First-principles data

1. rutile SnO₂, [110], [001] shear strain component = +0.75%: GW (G0W0@PBEsol) calculated smallest direct gap 2.681 eV; vs measured: unstrained SnO2 (rutile, P42/mnm): band gap 3.8 eV (powder, UV-vis-NIR diffuse reflectance)
2. Cd₂GeSiN₄ in I4̄2m, biaxially strained by +1.5% in the (001) plane: HSE06 hybrid DFT calculated smallest direct gap 1.791 eV
3. BiSbTe in Pnma: B3PW91 calculated smallest direct gap 0.822 eV
4. C₈H₂₂N₂O₂₀ in P1̄, at 3 gigapascals: rev-vdW-DF2 calculated smallest direct gap 3.131 eV; vs measured: C8H22N2O20 (P-1) at ambient pressure: optical gap 4.01 eV